Calculated properties

1. Lu1 O4 V1 [Cmcm]: DFT (r2SCAN) conduction-band effective mass along a 0.97 m0, electron effective mass along b 1.6 m0, c-axis electron effective mass 2.5 m0
2. Bi1 Mg2 Rh3 [P$\bar{3}$m1], (0001) surface: DFT (r2SCAN) surface energy σ 1.38 J m⁻²
3. Hf2 Mg1 Sc2 [P$\bar{3}$m1]: DFT (r2SCAN) density of states at the Fermi level 0.65 per eV per atom
4. Ga1 O12 P2 S1 Ta1 [Cc]: DFT (r2SCAN) m$_{h}$* (∥ c) 3.5 m0, hole effective mass along the b axis 3.9 m0
5. WAs [Pnma], +1% biaxial strain in the (001) plane: DFT (r2SCAN) average volume per atom 16.5 A^3/atom
6. Al1 La1 O5 Ti1 [C2/c]: DFT (r2SCAN) heat of formation -3.49 eV/atom
7. Co1 O4 S1 [F$\bar{4}$3m]: r²SCAN+U shifted to the HSE06 gap n$_{∞}$ 1.43, optical permittivity ε$_{opt}$ 2.04, refractive index n (λ = 589 nm) 1.44, Abbe number V$_{d}$ 50, optical absorption edge at 1 μm⁻¹ (direct transitions only) 4.93 eV, calculated absorption threshold measured from the band-gap energy 0.14 eV
8. NaPaTiO5 [C2/c]: DFT (r2SCAN) oxygen 2p occupation number per atom 4.7, centroid of the occupied O 2p PDOS (E$_{VBM}$ = 0) -1.72 eV
9. post-perovskite CaSnO$_{3}$, +2% strain along the [100] axis, no transverse cell relaxation: DFT (r2SCAN) calculated lowest direct band-gap energy E$_{dir}$ 3.081 eV
10. tetragonal Sr$_{2}$ZnN$_{2}$(001)/rhombohedral Ba$_{2}$NF(10$\bar{1}$4) heterojunction: r²SCAN+rVV10 with HSE06 band edges hole barrier from the film into the substrate -0.152 eV, electron barrier from the substrate into the film -0.370 eV
11. Mg2RhIrO6 [R3]: hybrid DFT (HSE06) calculated bandgap 0.29 eV
12. phase II CsNO$_{3}$, (10$\bar{1}$0) surface, terminated by O over O and O: DFT (r2SCAN) γ$_{avg}$ 0.17 J m⁻², E$_{SS}$ − E$_{V}$ (filled surface states) 0.48 eV, mean surface stress (f$_{xx}$ + f$_{yy}$)/2 (tension positive) 0.1 N/m
13. Ba1 Mg1 S4 Si1 [P2$_{1}$/m]: DFT (r2SCAN) distance to the convex hull 78 meV per atom, cohesive energy 4.42 eV/atom, calculated density 3.17 g/cm^3
14. O1 S1 Sr1 Zn1 [Cmc2$_{1}$]: hybrid DFT (HSE06) calculated lowest direct bandgap 3.80 eV, calculated SOC-corrected band gap 3.79 eV
15. Ba4 S1 Te3 [Pmmm]: r²SCAN+rVV10 G-modulus 20.1 GPa, elastic modulus 50.6 GPa, Poisson ratio 0.26, calculated density 4.93 g/cm^3, bulk modulus 34.9 GPa, universal anisotropic index 1.4
16. Sr2YNbO6 [P21/c]: hybrid DFT (HSE06) calculated lowest direct bandgap 4.92 eV, calculated SOC-corrected band gap 4.89 eV [experiment: band gap 3.9 eV (powder, diffuse reflectance)]
17. Ta2NiRh5 [Pbam]: DFT (r2SCAN) calculated density 13.80 g/cm^3, energy above the convex hull of competing phases 6 meV per atom, cohesive energy 6.54 eV/atom, DOS(E$_{F}$) 0.65 per eV per atom
18. Au4 Ga1 Y1 [P2/m]: DFT (r2SCAN) calculated SOC-corrected band gap 0.00 eV
19. Hg1 Se3 Sn2 [I4/mmm]: DFT (PBEsol) density of states within about 0.2 eV of the Fermi energy 0.323 states/eV per atom, shear modulus (VRH average) 17.94 GPa, VRH Young's modulus 48.89 GPa, elastic stiffness c11 88.91 GPa, elastic stiffness c12 56.99 GPa, elastic stiffness c13 39.59 GPa
20. Sc3Mg3In2 [Pmmm]: DFT (r2SCAN) main component V$_{zz}$ of the EFG tensor at In 5.60 ×10²¹ V/m², In-site field-gradient asymmetry parameter 0.17, magnitude of e²qQ/h at the In site 104 MHz, highest NQR transition frequency for In 17.4 MHz
21. Pd2 Si2 Yb1 [I4/mmm]: DFT (r2SCAN) average QTAIM atomic volume of Yb 15.4 Å^3, average QTAIM atomic volume of Pd 19.0 Å^3, average QTAIM atomic volume of Si 15.7 Å^3
22. F1 La5 N4 [Immm]: DFT (r2SCAN) elastic constant C$_{11}$ 205 GPa, elastic constant C$_{12}$ 68.9 GPa, elastic constant C$_{13}$ 83.6 GPa, elastic constant C$_{22}$ 213 GPa, elastic constant C$_{23}$ 66.8 GPa, elastic constant C$_{33}$ 187 GPa
23. Bi6TiV2O16 [C2]: DFT (r2SCAN) (remark: signs depend on the cell's orientation) electronic EO coefficient r$_{32}$^el 0.09 pm/V, electronic EO coefficient r$_{43}$^el 0.09 pm/V, electronic EO coefficient r$_{61}$^el 0.26 pm/V, electronic EO coefficient r$_{22}$^el 0.56 pm/V, electronic EO coefficient r$_{63}$^el -0.02 pm/V, electronic EO coefficient r$_{12}$^el 0.26 pm/V
24. KNaTlPO4 [I-4]: HSE06+BSE lowest direct exciton binding energy 0.882 eV, lowest optically allowed excitonic transition energy 4.032 eV, n at 589 nm including e–h interaction 1.992